1. CoPd₂Ni (space group R3m, No. 160): GGA-PBEsol a-axis length 2.636 Å, cell length c 25.30 Å, crystal density 10.81 g/cm3, mean nearest-neighbor separation 2.505 Å, average bond length from Ni to its 12 closest atoms 2.573 Å
2. Pd₆Cu₂B (space group Fm3̄m, No. 225): r²SCAN Pd–B nearest-neighbor distance 2.03 Å, Pd–Cu nearest-neighbor distance 2.80 Å
3. Sc₂(SeO₃)₂(SeO₄) (space group P2₁/c, No. 14), Cl at the O position (Cl_O), atomic position 4e: 0.23, 0.53, 0.48: DD-RSH-CAM transition level ε(+1/0) measured from the VBM 3.78 eV, transition level ε(+1/0) measured down from the CBM 3.96 eV, transition level ε(0/−1) measured from the VBM 4.80 eV, transition level ε(0/−1) measured down from the CBM 2.94 eV
4. NaBiTeSe (space group R3m): r²SCAN+rVV10 crystal density 6.24 g/cm3, decomposition energy ΔE_d (compound minus competing phases) 6 meV/atom, cohesive energy per atom 2.96 eV atom⁻¹
5. Cs₃BAs₂ (space group C2/c, No. 15), T = 300 K: r²SCAN+rVV10 cubic-to-harmonic force ratio in percent at classical thermal displacements 24, percent of heat-carrying phonon scattering due to four-phonon processes 16, wave-like tunneling share of κ_L in percent 25
6. NiIrSi (space group F4̄3m, No. 216): r²SCAN C11 385 GPa, C12 157 GPa, C44 73.7 GPa
7. LiAlO₂ (space group I4̄2d, No. 122), temperature: 300, mass of: Al, mass: 10.8: Boltzmann equation in r²SCAN, with Al's mass set to 10.8 relative coherence contribution to the lattice thermal conductivity at room temperature (BTE, r2SCAN, one element's mass changed) 1.00 %, Γ_4ph/Γ_total of heat-carrying phonons at room temperature (r2SCAN, BTE, mass of one element changed) 6.0 %, phonon mean free path at 50% cumulative lattice thermal conductivity at room temperature (BTE, r2SCAN, one element's mass changed) 40.3 nm, lattice thermal conductivity along the a axis at room temperature from the Boltzmann transport equation in r2SCAN with the atomic mass of one element changed 29.53 W/mK, κ_L along b at room temperature (r2SCAN, phonon BTE, modified mass for one element) 29.53 W/mK, phonon thermal conductivity in the c direction at room temperature from the BTE with r2SCAN force constants and one element assigned a different mass 38.57 W/mK
8. TaTi₃S₄Se₄ (space group P3m1, No. 156): rVV10 lowest zone-center optical phonon frequency (negative if imaginary) 10.81 cm-1
9. Cu₃Fe₄V₆O₂₄ (space group P1, No. 1): r²SCAN+U volume 12.4 Å3/atom [experiment: Cu3Fe4V6O24 (P-1): volume 12.48 Å³/atom (diffraction)]
10. Ba3CuIn (space group C2/m): r²SCAN electron population outside the atomic regions per formula unit 0.09
11. γ-MoC (space group P-6m2): r²SCAN Debye temperature derived from elastic moduli 811.7 K [experiment: MoC (phase not stated): Debye temperature 620 K]
12. Pd5AuIn2 (space group Pbam): r²SCAN In-site V_zz -1.86 ×10²¹ V/m², In quadrupolar asymmetry parameter η_Q 0.64, absolute value of eQV_zz/h at the indium nucleus 34.7 MHz, position of the highest-frequency peak in the indium NQR spectrum 5.59 MHz
13. BaLa₂Se₄ (space group I4̄2d, No. 122), holes: HSE06 + SOC S at carrier concentration 1e+18 cm⁻³ and T = 600 K 669 μV/K, S at carrier concentration 1e+19 cm⁻³ and T = 600 K 472 μV/K, S at carrier concentration 1e+20 cm⁻³ and T = 600 K 286 μV/K, S at carrier concentration 1e+21 cm⁻³ and T = 600 K 124 μV/K
14. La3Zn (space group Immm): r²SCAN density of states at the Fermi level 1.05 per eV per atom
15. MgCdZnSe₂S (space group C2, No. 5): GGA-PBEsol average high-frequency dielectric constant 6.126, n_avg (long-wavelength limit, mean over directions) 2.475
16. Pt(111) on Mn₂Au(001), fit 2: r²SCAN+rVV10 work per unit area to separate the interface into two free surfaces 4.37 J/m^2, minimum atom–atom distance between film and substrate 2.42 Å, ΔΦ (Pt relative to Mn₂Au) 1.92 eV
17. Ti₂Cr (space group Cmcm, No. 63): PET-OMAD-S (machine-learned potential) lowest zone-center optical phonon frequency (negative if imaginary) 127.2 cm-1
18. Ti₂CuGa₅ (space group P4/mmm, No. 123): r²SCAN shear modulus 73 GPa, tensile modulus 182 GPa
19. La₃Au₂Al₇ (space group R3̄m, No. 166): r²SCAN ε_2 at 3 eV excluding the intraband (Drude) term 15, ε_2 at 5 eV excluding the intraband (Drude) term 8.1
20. GaGe₂Bi (space group I4̄2d, No. 122): r²SCAN+rVV10 shear modulus 31 GPa, tensile modulus 79 GPa
21. HgCd2Se3 (space group Cc): the study of doping limits (r²SCAN+rVV10, against HSE06's band edges) n-type doping limit below the CBM -0.62 eV, p-type Fermi-level pinning energy above the valence-band maximum -0.06 eV
22. Hf₆CuP₂ (space group P6̄2m, No. 189): r²SCAN volume 18.1 Å3/atom
23. Li₃B₃Te₂O₁₂ (space group Ia3̄d, No. 230): r²SCAN volume 8.7 Å3/atom
24. La6MgZn5 (space group Immm): r²SCAN color coordinate L* 83, a* value -4, yellowness (b*) 0.00, chroma (C*_ab) 4
25. Mg₄(BN₂)(CN₂)₂F (space group P2₁/m, No. 11): HSE calculated energy gap 3.89 eV
26. Cs₂CaCu₃F₁₂ (space group R3̄m, No. 166): r²SCAN density of states at the Fermi level 0.22 per eV per atom
27. Ag2CdSiS3Se (space group Cm): MACE-MPA-0+D3(BJ) (machine-learned potential) Voigt–Reuss–Hill shear modulus 12.70 GPa, Young's modulus (Voigt–Reuss–Hill average) 35.28 GPa, Poisson's ratio (Voigt–Reuss–Hill average) 0.389, polycrystalline longitudinal sound velocity 3.805 km/s, polycrystalline transverse sound velocity 1.619 km/s, Debye temperature derived from elastic moduli 192.2 K
28. TiPtAg (space group I4mm): r²SCAN crystal density 12.02 g/cm3, mean nearest-neighbor separation 2.691 Å, a-axis length 3.340 Å, cell length c 8.691 Å, mean bond length between the Pt site and its 9 nearest neighbours 2.747 Å
29. MgAl₂TiO₆ (space group R3, No. 146): r²SCAN Al–O nearest-neighbor distance 1.84 Å, Ti–O nearest-neighbor distance 1.90 Å, Mg–O nearest-neighbor distance 2.00 Å
30. SrCaNi2As2 (space group P-3m1): r²SCAN intraband plasma frequency 4.31 eV, √⟨v_F²⟩ 4.65 ×10⁵ m/s, ρ·λ 14.8 ×10⁻¹⁶ Ω m², lowest plasma frequency ω_p 0.81 eV, largest intraband plasma frequency 5.25 eV, ρλ along the most favorable axis 10.2 ×10⁻¹⁶ Ω m²
31. cubic In₂O₃, N at the O position complexed with Ti at the In position (N_O–Ti_In): PBE0 transition level ε(+3/+2) measured from the VBM 1.48 eV, transition level ε(+2/0) measured from the VBM 2.17 eV
32. BeZn₂CdSeTe₃ (space group Pm, No. 6): r²SCAN+D3(BJ) volume 26.6 Å3/atom